In the lab, HgTe (F-43m) shows a linear thermal expansion coefficient of 4.6 10⁻⁶/K (300 K), a Grüneisen parameter of -1.2 (zincblende, low-temperature limit, from thermal expansion), a heat capacity of 53.8 J/(mol K) (300 K) and a standard entropy of 27 cal/(mol K) (298 K). At the PBEsol level, cubic HgTe in F-43m, cubic shows a mean coefficient of linear thermal expansion at T = 300 K of 5.496 ppm/°C, a Grüneisen parameter at 300 K of 0.589, a constant-pressure heat capacity (Cp) at 300 K of 49.14 J/(mol K) and an entropy at 298.15 K of 106.44 J/(mol K).
According to PBEsol, Ba3Al3Si2GeH3 in R3 has a mean coefficient of linear thermal expansion at T = 300 K of 11.80 ppm/°C, a Grüneisen parameter at 300 K of 1.153, a constant-pressure heat capacity (Cp) at 300 K of 225.2 J/(mol K) and an entropy at 298.15 K of 300.0 J/(mol K).
According to PBEsol, YCu in Pm-3m, cubic has a mean coefficient of linear thermal expansion at T = 300 K of 12.91 ppm/°C, a Grüneisen parameter at 300 K of 1.466, a constant-pressure heat capacity (Cp) at 300 K of 50.36 J/(mol K) and an entropy at 298.15 K of 86.08 J/(mol K).
In experiments on YB2 (P6/mmm), the linear thermal expansion coefficient is 9.4 10⁻⁶/K (AlB2 type, along a, 293 to 873 K). At the PET-OMAD-S (machine-learned potential) level, AlB2-type YB2 shows a mean coefficient of linear thermal expansion at T = 300 K of 7.397 ppm/°C, a Grüneisen parameter at 300 K of 1.349, a constant-pressure heat capacity (Cp) at 300 K of 54.54 J/(mol K) and an entropy at 298.15 K of 45.69 J/(mol K).
At the PET-OMAD-S (machine-learned potential) level, BaCd in Pm-3m, cubic shows a mean coefficient of linear thermal expansion at T = 300 K of 21.18 ppm/°C, a Grüneisen parameter at 300 K of 1.284, a constant-pressure heat capacity (Cp) at 300 K of 50.68 J/(mol K) and an entropy at 298.15 K of 112.44 J/(mol K).
At the PBEsol level, NiRu2Al3 in P-3m1, trigonal shows a mean coefficient of linear thermal expansion at T = 300 K of 8.182 ppm/°C, a Grüneisen parameter at 300 K of 1.745, a constant-pressure heat capacity (Cp) at 300 K of 133.98 J/(mol K) and an entropy at 298.15 K of 142.26 J/(mol K).
In experiments on GaP (F-43m), the linear thermal expansion coefficient is 5.3 10⁻⁶/K (zincblende, 300 K), the Grüneisen parameter is 0.76 (high-temperature value, thermal expansion), the heat capacity is 44.11 J/(mol K) (298.15 K) and the standard entropy is 12.28 cal/(mol K) (298 K). At the PBEsol level, zincblende GaP in F-43m, cubic shows a mean coefficient of linear thermal expansion at T = 300 K of 4.947 ppm/°C, a Grüneisen parameter at 300 K of 0.700, a constant-pressure heat capacity (Cp) at 300 K of 43.76 J/(mol K) and an entropy at 298.15 K of 52.40 J/(mol K).
As measured, CsI (Pm-3m) has a linear thermal expansion coefficient of 50 10⁻⁶/K (298 to 323 K), a Grüneisen parameter of 1.94 (CsCl type, 286 K, from expansion, bulk modulus and heat capacity, ultrasonic pulse), a heat capacity of 52.8 J/(mol K) (298 K) and a standard entropy of 123.05 J/(mol K) (298.15 K). According to PET-OMAD-S (machine-learned potential), CsCl-type CsI has a mean coefficient of linear thermal expansion at T = 300 K of 44.09 ppm/°C, a Grüneisen parameter at 300 K of 1.774, a constant-pressure heat capacity (Cp) at 300 K of 53.14 J/(mol K) and an entropy at 298.15 K of 123.18 J/(mol K).
Experimentally, ScN (Fm-3m) has a linear thermal expansion coefficient of 8.1 10⁻⁶/K (Debye-Scherrer X-ray diffraction), a heat capacity of 37.1 J/(mol K) (298.15 K) and a standard entropy of 30 J/(mol K). At the PET-OMAD-S (machine-learned potential) level, rocksalt ScN in Fm-3m, cubic shows a mean coefficient of linear thermal expansion at T = 300 K of 7.915 ppm/°C, a Grüneisen parameter at 300 K of 1.643, a constant-pressure heat capacity (Cp) at 300 K of 37.82 J/(mol K) and an entropy at 298.15 K of 29.58 J/(mol K).
In the lab, CaWO4 (I41/a) shows a linear thermal expansion coefficient of 14.1 10⁻⁶/K (scheelite, polycrystal, 298 to 1123 K, dilatometry), a Grüneisen parameter of 1.248 (tetragonal, 293 K, Hill average of measured adiabatic single-crystal elastic constants), a heat capacity of 113.3 J/(mol K) (tetragonal, 293 K) and a standard entropy of 126.4 J/(mol K) (single crystal, 298 K). At the PBEsol level, tetragonal CaWO4 shows a mean coefficient of linear thermal expansion at T = 300 K of 10.54 ppm/°C, a Grüneisen parameter at 300 K of 1.050, a constant-pressure heat capacity (Cp) at 300 K of 114.60 J/(mol K) and an entropy at 298.15 K of 129.96 J/(mol K).
Experiment gives Ti (P63/mmc) a linear thermal expansion coefficient of 8.8 10⁻⁶/K (298 to 373 K), a Grüneisen parameter of 1.15 (295 K, from tabulated expansion) and a standard entropy of 30.72 J/(mol K) (298 K). Experiment gives Ti (alpha, hexagonal, P63/mmc) a heat capacity of 24.9 J/(mol K) (288 K, commercially pure). At the PBEsol level, fcc Ti shows a mean coefficient of linear thermal expansion at T = 300 K of 8.199 ppm/°C, a Grüneisen parameter at 300 K of 1.137, a constant-pressure heat capacity (Cp) at 300 K of 25.05 J/(mol K) and an entropy at 298.15 K of 34.56 J/(mol K).
As measured, W (Im-3m) has a linear thermal expansion coefficient of 4.59 10⁻⁶/K (bcc), a Grüneisen parameter of 1.54 (293 K), a heat capacity of 25.4 J/(mol K) (bcc, 293 K) and a standard entropy of 32.7 J/(mol K) (298.15 K). At the PET-OMAD-S (machine-learned potential) level, W in Im-3m shows a mean coefficient of linear thermal expansion at T = 300 K of 5.220 ppm/°C, a Grüneisen parameter at 300 K of 1.835, a constant-pressure heat capacity (Cp) at 300 K of 24.00 J/(mol K) and an entropy at 298.15 K of 33.76 J/(mol K).
At the PBEsol level, rocksalt YS in Fm-3m, cubic shows a mean coefficient of linear thermal expansion at T = 300 K of 11.17 ppm/°C, a Grüneisen parameter at 300 K of 1.855, a constant-pressure heat capacity (Cp) at 300 K of 46.96 J/(mol K) and an entropy at 298.15 K of 59.30 J/(mol K).
According to PBEsol, half-Heusler MgPdSb in F-43m has a mean coefficient of linear thermal expansion at T = 300 K of 12.74 ppm/°C, a Grüneisen parameter at 300 K of 1.781, a constant-pressure heat capacity (Cp) at 300 K of 73.32 J/(mol K) and an entropy at 298.15 K of 106.53 J/(mol K).
As measured, TaC (B1, Fm-3m) at ambient pressure has a heat capacity of 36.8 J/(mol K) (298 K). As measured, TaC (Fm-3m) at ambient pressure has a linear thermal expansion coefficient of 6.5 10⁻⁶/K (ceramic, 298 to 1273 K) and a standard entropy of 10.1 cal/(mol K) (298 K, S298 - S0, without zero-point entropy). According to PBEsol, rock-salt TaC in Fm-3m (at 7.5 GPa) has a mean coefficient of linear thermal expansion at T = 300 K of 4.668 ppm/°C, a Grüneisen parameter at 300 K of 1.880, a constant-pressure heat capacity (Cp) at 300 K of 36.60 J/(mol K) and an entropy at 298.15 K of 40.00 J/(mol K).
At the PBEsol level, B2 TiRu in Pm-3m, cubic (at a pressure of 6 GPa) shows a mean coefficient of linear thermal expansion at T = 300 K of 5.616 ppm/°C, a Grüneisen parameter at 300 K of 1.602, a constant-pressure heat capacity (Cp) at 300 K of 45.72 J/(mol K) and an entropy at 298.15 K of 50.54 J/(mol K).
As measured, InSb (F-43m) has a linear thermal expansion coefficient of 4.9 10⁻⁶/K (293 to 333 K), a Grüneisen parameter of 0.8, a heat capacity of 49.6 J/(mol K) (300 K, listed as cv) and a standard entropy of 20.95 cal/(mol K) (298 K). At the PET-OMAD-S (machine-learned potential) level, zincblende InSb shows a mean coefficient of linear thermal expansion at T = 300 K of 0.301 ppm/°C, a Grüneisen parameter at 300 K of 0.036, a constant-pressure heat capacity (Cp) at 300 K of 48.34 J/(mol K) and an entropy at 298.15 K of 87.60 J/(mol K).
At the PET-OMAD-S (machine-learned potential) level, CdAlGaS4 in I-4, tetragonal shows a mean coefficient of linear thermal expansion at T = 300 K of 8.343 ppm/°C, a Grüneisen parameter at 300 K of 0.615, a constant-pressure heat capacity (Cp) at 300 K of 155.05 J/(mol K) and an entropy at 298.15 K of 203.07 J/(mol K).
As measured, GaSb (F-43m) has a linear thermal expansion coefficient of 6.9 10⁻⁶/K (zincblende, 300 K), a Grüneisen parameter of 0.75 (high-temperature value, thermal expansion), a heat capacity of 48.5 J/(mol K) (298.15 K) and a standard entropy of 76.1 J/(mol K) (298.15 K, evaluated compilation). At the PET-OMAD-S (machine-learned potential) level, zincblende GaSb shows a mean coefficient of linear thermal expansion at T = 300 K of 6.707 ppm/°C, a Grüneisen parameter at 300 K of 0.694, a constant-pressure heat capacity (Cp) at 300 K of 47.88 J/(mol K) and an entropy at 298.15 K of 78.60 J/(mol K).
Measurements on MgGeO3 (R-3) find a linear thermal expansion coefficient of 7.77 10⁻⁶/K (333 K, X-ray powder diffraction) and a linear thermal expansion coefficient of 6.84 10⁻⁶/K (in the basal plane, 315 K, X-ray powder diffraction). Measurements on MgGeO3 (phase not stated) find a standard entropy of 70.5 J/(mol K) (298 K). At the PBEsol level, ilmenite-type MgGeO3 shows a mean coefficient of linear thermal expansion at T = 300 K of 7.496 ppm/°C, a basal-plane linear expansion coefficient α_⊥ at 300 K of 6.678 ppm/°C, a linear thermal expansion coefficient parallel to the c axis at 300 K of 9.133 ppm/°C, a Grüneisen parameter at 300 K of 1.301, a constant-pressure heat capacity (Cp) at 300 K of 90.30 J/(mol K) and an entropy at 298.15 K of 71.15 J/(mol K).
At the PBEsol level, ordered Zr0.5Ti0.5N in P4/mmm, tetragonal shows a mean coefficient of linear thermal expansion at T = 300 K of 6.829 ppm/°C, a Grüneisen parameter at 300 K of 1.869, a constant-pressure heat capacity (Cp) at 300 K of 39.56 J/(mol K) and an entropy at 298.15 K of 35.64 J/(mol K).
When TiN (Fm-3m) is measured, the linear thermal expansion coefficient is 9.3 10⁻⁶/K (cubic), the heat capacity is 37.1 J/(mol K) (298.15 K) and the standard entropy is 7.24 cal/(mol K) (NaCl type, 298 K). At the PBEsol level, osbornite (TiN) shows a mean coefficient of linear thermal expansion at T = 300 K of 6.525 ppm/°C, a Grüneisen parameter at 300 K of 1.786, a constant-pressure heat capacity (Cp) at 300 K of 37.22 J/(mol K) and an entropy at 298.15 K of 29.38 J/(mol K).
Experimentally, Nb (Im-3m) has a linear thermal expansion coefficient of 7.31 10⁻⁶/K (293 K), a Grüneisen parameter of 1.6 (298 K), a heat capacity of 24.7 J/(mol K) (single crystal, 298 K) and a standard entropy of 36.4 J/(mol K) (bcc, 298.15 K). At the PET-OMAD-S (machine-learned potential) level, Nb in Im-3m shows a mean coefficient of linear thermal expansion at T = 300 K of 8.320 ppm/°C, a Grüneisen parameter at 300 K of 1.619, a constant-pressure heat capacity (Cp) at 300 K of 24.30 J/(mol K) and an entropy at 298.15 K of 37.39 J/(mol K).
At the PBEsol level, RhAl in R-3m, rhombohedral shows a mean coefficient of linear thermal expansion at T = 300 K of 8.684 ppm/°C, a Grüneisen parameter at 300 K of 1.963, a constant-pressure heat capacity (Cp) at 300 K of 45.46 J/(mol K) and an entropy at 298.15 K of 50.62 J/(mol K).